Calculated properties

According to PET-OMat-S (machine-learned potential), GaN (space group P4_2/mnm, #136) has a volume of 12.3 Å³ per atom. When GaN (P63mc) is measured, the volume is 11.52 Å³/atom (diffraction). According to r2SCAN+U, Ca6AlCr3Si6O24 (space group C2/c, #15) has a volume of 10.7 Å³ per atom. According to r2SCAN+U, V2Mo2O11 (space group C2, #5) has a volume of 13.4 Å³ per atom. At the DFT-PBEsol level, Rb2ICl (space group Amm2, #38) shows a volume of 41.5 Å³ per atom. According to DFT (LDA), Cs2Al2As2S (space group C2/m, #12) has a volume of 27.7 Å³ per atom. At the DFT (r2SCAN) level, Zn2Ge2P2SbAs (space group P1, #1) ((001) in-plane biaxial strain of +1.6%) shows a volume of 22.9 Å³ per atom. At the DFT (LDA) level, CdZnSi2P4 (space group I-4, #82) shows a volume of 19.7 Å³ per atom. At the DFT (r2SCAN) level, LaNiO2(O2) (space group P2_1/c, #14) shows a volume of 11.9 Å³ per atom. According to rev-vdW-DF2, InAl3P3N (space group Pmm2, #25) has a volume of 18.8 Å³ per atom. According to rev-vdW-DF2, Co4STe3 (space group P4mm, #99) has a volume of 19.3 Å³ per atom. According to MS-B86bl, Ca3SiO (space group Imma, #74) (uniaxially strained by +2% along [100]) has a volume of 22.0 Å³ per atom. As measured, unstrained Ca3SiO (Pnma) has a volume of 20.98 Å³/atom (diffraction). According to DFT-PBEsol, MgBeCd4Se2Te4 (space group C2, #5) has a volume of 29.4 Å³ per atom. According to DFT (r2SCAN), Li3Zr8N12 (space group Cmmm, #65) has a volume of 12.3 Å³ per atom. According to DFT-PBEsol, NbPt3 (space group Pmmn, #59) ((001) in-plane biaxial strain of +1%) has a volume of 15.5 Å³ per atom. Experimentally, unstrained NbPt3 (P21/m) has a volume of 15.35 Å³/atom (diffraction). At the DFT (r2SCAN) level, B2 NiGa (space group Pm-3m) shows a volume of 11.9 Å³ per atom. In experiments on it, the volume is 12.02 Å³/atom (diffraction). At the DFT (r2SCAN) level, BaAl4 (space group I4/mmm, #139) shows a volume of 23.6 Å³ per atom.